BeCd₃S₂Te₂ [R3m] was studied in HSEsol, where its calculated energy band gap equals 0.93 eV. SnPtO₄ [Cmmm] (+1.5% (100) biaxial strain, out-of-plane dimension fixed) was studied in HSEsol, where its calculated energy band gap equals 1.41 eV. Within r²SCAN, SrPd₂Sn₂ [P4/nmm] is found to have a calculated energy band gap of 0.00 eV. Within r²SCAN, ZrPd₂Ge₃ [I4/mmm] (at the lattice parameters of ZrNi₂Ge₃) is found to have a calculated energy band gap of 0.00 eV. Within AM05, Ba2LaTaO6 [R-3] (-1.5% biaxial strain in the (11-20) plane, other dimensions held) (remark: doubtful: the cells may differ in a second way, such as a distortion that only some of them made, so their differences needn't come from the stated change) is found to have a calculated energy band gap of 3.62 eV. Within HSE, La₄Ni₃PtO₁₀ [P1̄] (under biaxial strain of -1% in the (001) plane) is found to have a calculated energy band gap of 2.80 eV. Measurements on Ga4PAs3 (alloy, F-43m) find a band gap of 1.72 eV (film, photoluminescence). Ga4PAs3 [Pm] (on the lattice of Al4PAs3) was studied in GGA-PBEsol, where its calculated energy band gap equals 0.61 eV. Within HSE, Co₅Ga₄Al [P4/mmm] (under uniaxial strain of -1.5% in the [110] direction) is found to have a calculated energy band gap of 0.00 eV. Within DD-PBE0, KTlO [C2/m] (-1.2% uniaxial strain along [010]) is found to have a calculated energy band gap of 2.16 eV. C11H10N4O [Aea2] was studied in HSE, where its calculated energy band gap equals 4.14 eV. Fe3Br8 [C2/m] was studied in HSE, where its calculated energy band gap equals 2.72 eV. Within r2SCAN+SOC, V₇Ag [Im3̄m] is found to have a calculated energy band gap of 0.00 eV.